HISS gives VHfCN (space group I-4m2) a density of states within about 0.2 eV of the Fermi energy of 0.273 states/eV per atom.

GGA-PBEsol gives La3AuGa2 (space group P4/mmm) (-2.25% biaxial strain in the (001) plane) a lowest optical phonon frequency at Γ (imaginary shown as negative) of 49.22 1/cm.

vdW-DF2 gives ordered Cd0.8Zn0.2S (space group R3m, no. 160) (remark: doubtful: it includes the strain energy of another functional's geometry) a ΔEf of -0.79 eV atom⁻¹.

GGA-PBEsol gives ordered Ta0.5Nb0.5N (space group Imm2, no. 44) (+1.6% biaxial strain in the (001) plane) a calculated Eg of 0.00 eV.

r²SCAN gives SrLa2Au2 (space group P4/mbm, no. 127) an unscreened Drude plasma energy of 2.67 eV, a minimum unscreened plasma energy over polarizations of 2.61 eV, a first (lowest) plasmon energy of 11.17 eV, a −ε′/ε″ (633 nm) of 0.65, a total solar absorptance of an opaque surface of 38 % and a luminous transmittance T_lum for a 10 nm thin film of 39 %.

HLE17 gives WTiSn2Se8 (space group C2/m, no. 12) (-1% biaxial strain in the (001) plane) a calculated Eg of 0.00 eV.

SCAN gives C18H10Cl2N2 (space group P2_1/c, no. 14) (remark: doubtful) an electron effective mass m* of 3.44 m_0.

r²SCAN gives the (100) face of Ca3Pt2Au (space group Cmmm, no. 65) (9.8 Å film) a workfunction of 2.74 eV.

r2SCAN+U+rVV10 predicts that thallium manganese chloride (TlMnCl3) (space group Pnma, no. 62) (at 300 K) has an intragranular κ_lat along the a axis (grain size 100 nm) of 0.45 W/m-K, an intragrain lattice thermal conductivity along b for a grain size of 100 nm of 0.92 W/m-K and a grain-interior phonon thermal conductivity parallel to c at 100 nm grain size of 0.45 W/m-K.

r²SCAN gives HfCu (space group P4/nmm, no. 129) a DOS at EF with SOC of 0.55 per eV per atom and a cohesive energy with SOC of 5.11 eV atom⁻¹.

r²SCAN gives the (110) surface of CaCu2GaF8 (space group C2/m) (ending in Cu over F) a tensile surface stress τ averaged over in-plane directions of -0.2 N/m.

r²SCAN gives NiPt2Cu (space group R-3m, no. 166) an orbital-resolved DOS at EF for Ni 3d (eV⁻¹ per Ni atom) of 0.93, an orbital-resolved DOS at EF for Pt 5d (eV⁻¹ per Pt atom) of 0.61 and an orbital-resolved DOS at EF for Cu 3d (eV⁻¹ per Cu atom) of 0.17.

r²SCAN gives Lu2Pd2In (space group P4/mbm, no. 127) an energy width ΔE of the hyperbolic window of 0.00 eV and an average interband ε₂ between 800 and 2500 nm of 44.

r²SCAN gives L12 ZrRh3 (no spin) a volume per atom of 15.2 A^3/atom. When ZrRh3 (Pm-3m) is measured, the volume is 15.06 Å³/atom (diffraction).

r2SCAN+D3(BJ) gives SnSTe (space group P6_3mc, no. 186) (+2% uniaxial strain along [1-100], other dimensions held) a lowest optical phonon frequency at Γ (imaginary shown as negative) of 23.55 1/cm.

LC-ωPBE predicts that CuAsO4 (space group C2/c, no. 15) (remark: doubtful) has a calculated maximum gap around the Fermi energy of 8.269 eV.